Simulation summary

According to r2SCAN, Ga₅P₃SSe₂ (Pmm2) has a formation energy per atom of -0.6 eV/atom.

At the r2SCAN level, K₃O₈P₂Tm (P2₁/m) shows a formation energy per atom of -2.8 eV/atom.

At the r2SCAN+rVV10 level, C₁₂H₈N₄S (C2/c) shows a formation energy per atom of 0.1 eV/atom.

According to OFR2, phosphorus pentaselenide (P2₁/c) has a formation energy per atom of 0.0 eV/atom.

At the LDA level, Fe₃Re₅ (Cmmm) shows a formation energy per atom of 0.0 eV/atom.

According to r2SCAN, Cu₃Te₃Y (R3̄) has a formation energy per atom of -0.6 eV/atom.

At the HSEsol level, A15 Mo3Ga (Pm-3n) shows a formation energy per atom of -0.2 eV/atom. Experiment gives it a formation enthalpy of -66.4 kJ/mol (powder, high-temperature direct synthesis calorimetry).

According to r2SCAN, Ag₄Ca₂Mg₃ (Cmce) has a formation energy per atom of -0.2 eV/atom.